DFT results

Crystal, Space group, System, Method, Remark, Result, lab value
InScAl2N4, No. 166, in the unit cell of YScAl2N4, DFT (PBEsol), without LO-TO splitting, highest phonon wavenumber at q = 0 (without LO–TO splitting) 686 cm-1, -
TaNbS4, P63/mmc, -, PBE+D3(BJ), -, density of states within about 0.4 eV of the Fermi energy 0.542 states/eV per atom, -
K2MgI4, No. 139, -, r2SCAN meta-GGA, -, hole eff. mass (directional harmonic avg.) 1.257 mₑ, -
B1 LiCl, -, -, DFT (PBEsol), -, cell volume per atom 16.2 A^3/atom, volume = 17.00 Å³/atom (diffraction)
MgLu, No. 166, -, DFT-LDA, -, theoretical energy band gap 0.00 eV, -
NaOsO3, No. 227, -, r2SCAN meta-GGA, -, largest local moment 1.13 Bohr magnetons; μ_0M 0.00 T; min(E_non-FM) − E_FM -209 meV per magnetic atom, "NaOsO3 (perovskite, Pnma): ordered moment = 1 μB (for Os)"
La5ThIn2, No. 139, -, isotropic Eliashberg theory in PBEsol, -, isotropic Eliashberg T_c 9.8 K, -
BaYCu2O5, No. 123, -, r2SCAN meta-GGA, -, first-step weight loss due to O2 release 1.7 %, -
InAlP2, P-4m2, -1.6% uniaxial strain along [110], DFT (PBEsol), -, cell volume per atom 22.6 A^3/atom, -
Lu3Y2AgAu4, No. 166, -, r2SCAN meta-GGA, -, compression modulus 96 GPa, -
LaTcO2N, No. 62, -, r2SCAN meta-GGA, -, magnetization M 0.00 μB/atom, -
diamond (C) crystal grown at a temperature of 1700 °C with 10^19 boron atoms per cubic centimeter, -, -, VASP (PBEsol with hybrid band edges), -, log10 of the free hole concentration p in cm⁻³ 16.64; thermodynamic supersaturation -0.515 eV, -
cubic GaP, -, +1.5% equibiaxial strain in (001), DFT (PBEsol), -, Poisson's ratio (Voigt–Reuss–Hill average) 0.230; longitudinal wave velocity of the polycrystalline aggregate 6.009 km s⁻¹; polycrystalline shear wave velocity 3.559 km s⁻¹; θ_D from the mean sound velocity 429.2 K, "unstrained GaP (F-43m): Poisson's ratio = 0.31 (single crystal), longitudinal speed of sound = 6.33 km/s, transverse speed of sound = 3.75 km/s; unstrained GaP (zincblende, F-43m): Debye temperature = 460 K (0 K)"
CsYCdSe3, No. 63, -, r2SCAN+rVV10, -, cell volume per atom 31.1 A^3/atom, "volume = 30.91 Å³/atom (153 K, diffraction)"
Cs2LiYCl6, No. 164, -, r2SCAN+rVV10, -, static dielectric constant 7.5, -
RbLiTeO3, No. 160, -, HSE06 hybrid DFT, -, theoretical energy band gap 3.95 eV, -